DFT (r2SCAN) predicts that Pd3Ga (I4/mcm) has an imaginary dielectric function ε_2 (interband only) at 0.5 eV of 49, an imaginary dielectric function ε_2 (interband only) at 0.75 eV of 39, an imaginary dielectric function ε_2 (interband only) at 1 eV of 32, an imaginary dielectric function ε_2 (interband only) at 1.25 eV of 35, an imaginary dielectric function ε_2 (interband only) at 1.5 eV of 28 and an imaginary dielectric function ε_2 (interband only) at 2 eV of 25.
DD-r2SCANH with spin-orbit coupling gives Al2Se2S (#44) a calculated band-gap energy of 3.92 eV.
DFT (r2SCAN) predicts that Zr5Pb3As (#193) has a K_0 of 109 GPa.
r2SCAN+rVV10 gives melt-quenched amorphous Sn0.75Ga0.16In0.09O1.875 (remark: a learned potential made the glass) an average Born dynamical charge of gallium of 3.09 e, an average Born dynamical charge of indium of 3.38 e, an average Born dynamical charge of oxygen of -2.05 e and an average Born dynamical charge of tin of 4.06 e.
DFT (r2SCAN) gives La2NiPd3Al2 (#156) a principal EFG component V_zz at the Ni site of 4.36 ×10²¹ V/m², an asymmetry parameter of the electric field gradient at Ni of 0.00, a magnitude of C_Q(Ni) of 17.1 MHz and a frequency of the uppermost Ni NQR line of 8.53 MHz.
DFT (r2SCAN) predicts that AgRuO4 (I41/a) has a √⟨u_c²⟩ of Ag at 298 K of 0.139 angstrom, an Ag RMS displacement ⊥ c at 298 K of 0.119 angstrom, a √⟨u_c²⟩ of Ru at 298 K of 0.120 angstrom, a Ru RMS displacement ⊥ c at 298 K of 0.095 angstrom, a √⟨u_c²⟩ of O at 298 K of 0.134 angstrom and an O RMS displacement ⊥ c at 298 K of 0.122 angstrom.
DFT (r2SCAN) predicts that Al2O3 (aluminum oxide) (#15) has a stiffness coefficient c44 of 163 GPa, a stiffness coefficient c55 of 164 GPa, a stiffness coefficient c66 of 174 GPa, a stiffness coefficient c15 of 16.2 GPa, a stiffness coefficient c25 of -0.3 GPa and a stiffness coefficient c35 of 16.8 GPa.
r2SCAN+U predicts that Cr3(P2O7)2 (P-1) has an electron effective mass m_e* at 17° from a of 3.3 m0, a m_e* at 16° from the ab-plane normal of 5.1 m0 and an effective mass of electrons (13° from the normal to the a–c plane) of 14 m0.
hybrid DFT (HSE06) gives NaCl-type gallium(III) phosphide (remark: without LO-TO splitting) a maximum zone-center phonon frequency (no LO-TO splitting) of 131 1/cm. In experiments on GaP (zinc blende, F-43m), the highest zone-centre phonon is 367 cm⁻¹ (Raman spectroscopy).
DFT (r2SCAN) predicts that KNa3F4 (#65) has an average QTAIM charge of K of 0.85 e, an average QTAIM charge of Na of 0.90 e and an average QTAIM charge of F of -0.88 e.
evGW@r2SCAN gives Si2SO3 (#5) (C2 chemical order, 54% hetero-pairs) a calculated band-gap energy of 8.36 eV.
DFT (r2SCAN) gives CsBe2(BO3)F2 (CBBF) (#155) a static dielectric constant of 4.9.
DFT (r2SCAN) predicts that MnFe3Si4 (#146) has a K_0 of 210 GPa.
DFT (r2SCAN) gives Co3SnB (#221) a magnetic moment of 0.56 μ_B/atom.
HSE12s gives Y2AlSi2 (#71) a calculated band-gap energy of 0.00 eV.
DFT (r2SCAN) gives LiAcHf2N4 (#63) a hull distance of 0.0 meV/atom, a cohesive energy of 6.30 eV atom⁻¹, a ρ_calc of 10.53 g/cm3 and an energy of formation including the spin-orbit interaction of -1.671 eV atom⁻¹.